Calculated properties

* zinc-blende gallium arsenide: MS2 average volume per atom 22.5 Å^3/atom; vs measured: volume = 22.59 Å³/atom (diffraction)
* Na2ClF in P4/mmm: DFT (PBEsol) highest phonon frequency at q = 0 for the cell used in the calculation 297.0 cm⁻¹
* chromium(III) fluoride (CrF<sub>3</sub>) in Pnma, #62: r²SCAN+U maximum altermagnetic spin splitting 0.07 eV, avg. altermagnetic splitting ΔE<sub>avg</sub> 0.010 eV, E(lowest non-altermagnetic order) − E(lowest altermagnetic order) 1.6 meV per magnetic atom
* sodium bismuth ruthenium oxide Na<sub>2</sub>BiRuO<sub>6</sub> in R-3, #148: r2SCAN meta-GGA density 5.69 g/cc, cohesive energy (E<sub>coh</sub>) 4.06 eV atom⁻¹
* intermetallic Y<sub>2</sub>Ni<sub>2</sub>Sn in Immm, #71: a learned potential, quasi-harmonic to first order, on a structure that the potential relaxed and DFT didn't orientationally averaged coefficient of linear thermal expansion α at 300 K from a machine-learned interatomic potential 10.8 ×10⁻⁶ K⁻¹, MLIP-predicted mean CLTE, 300 K to 1000 K 11.1 ×10⁻⁶ K⁻¹, mean Grüneisen constant at 300 K using a machine-learned force field 1.53, thermal pressure coefficient αK_T at 300 K (MLIP) 3.11 MPa/K, lattice thermal expansion coefficient (1/a)(da/dT) at 300 K with an ML potential 7.6 ×10⁻⁶ K⁻¹, MLIP-predicted axial thermal expansion coefficient α<sub>b</sub> at 300 K 12.9 ×10⁻⁶ K⁻¹
* intermetallic CaScPd<sub>2</sub>(110) surface in Fm-3m, #225: DFT (PBE) work function 3.04 eV
* thallium iridium selenide TlIrSe<sub>3</sub> in Cmcm, #63: r²SCAN+rVV10 density 8.69 g/cc, decomposition energy (negative if stable) 48 meV/atom, cohesive energy (E<sub>coh</sub>) 3.96 eV atom⁻¹, electronic density of states at the Fermi level N(E<sub>F</sub>) 0.11 per eV per atom
* intermetallic TiCu<sub>2</sub>Zn in Fm-3m, #225: r2SCAN meta-GGA calculated bandgap 0.00 eV
* chromium nickel copper antimonide CrNi<sub>4</sub>Cu<sub>2</sub>Sb in I4/mmm, #139: DFT (PBE) density 8.78 g/cc, decomposition energy (negative if stable) 117 meV/atom, cohesive energy (E<sub>coh</sub>) 4.07 eV atom⁻¹, electronic density of states at the Fermi level N(E<sub>F</sub>) 0.80 per eV per atom
* AgCdITe in R3m, #160: r²SCAN+rVV10 density 5.68 g/cc, decomposition energy (negative if stable) 49 meV/atom, cohesive energy (E<sub>coh</sub>) 2.49 eV atom⁻¹
* BrCs<sub>3</sub>Po in P3m1, #156: r²SCAN+rVV10 calculated bandgap 1.68 eV
* barium telluride BaTe<sub>6</sub> in P4/mmm, #123: r²SCAN+rVV10, from the optical spectrum intraband plasma frequency 7.45 eV
* Li4SiO4 in Cmcm: the RPA on the volume (on PBEsol's orbitals) RPA equilibrium volume 9.00 Å^3/atom
* ordered Mg<sub>0.5</sub>Cd<sub>0.5</sub>F<sub>2</sub> in Cmmm, #65, constrained to the MgZnF<sub>4</sub> lattice: DFT (PBE) min. optical phonon freq. at Γ (imag. as negative) -119.2 cm⁻¹
* CsCl-type cesium hydride: DD-RSH-CAM with spin-orbit coupling calculated bandgap 4.86 eV; vs measured: CsH (Fm-3m): band gap = 4.4 eV (at zero pressure)
* lithium vanadium oxide Li<sub>4</sub>V<sub>3</sub>O<sub>7</sub> in P1, #1, element: V: PBEsol+U+V (U and V by linear response) PBEsol+U+V band gap 2.80 eV